compound	symmetry	method	remark	result	measured
ThCsSe2Cl	No. 11	r2SCAN+rVV10	-	hole mass (along c) 0.89 m_e; hole mass (along b) 2.5 m_e	-
Ga4Pd2RhBa	No. 166	r²SCAN	metallic, and in good metals electrons carry most of the heat	bulk over shear modulus 2.34; longitudinal sound speed 4.07 km/s; transverse sound speed 2.12 km/s; mean sound speed 2.37 km/s; Debye temperature 263 K; minimum lattice thermal conductivity 0.64 W/(m K)	-
B1 yttrium bismuthide	-	HSE06	-	calculated band gap with spin-orbit coupling 0.00 eV	band gap = 0 eV (metallic, no gap)
C13H11N3O3	No. 7	r2SCAN+rVV10	-	electrons per atom (filled shells, C 2p) 2.7; band centre from the valence band top (filled shells, C 2p) -5.25 eV; electrons per atom (filled shells, H 1s) 0.6; band centre from the valence band top (filled shells, H 1s) -6.48 eV; electrons per atom (filled shells, O 2p) 4.5; band centre from the valence band top (filled shells, O 2p) -4.47 eV	-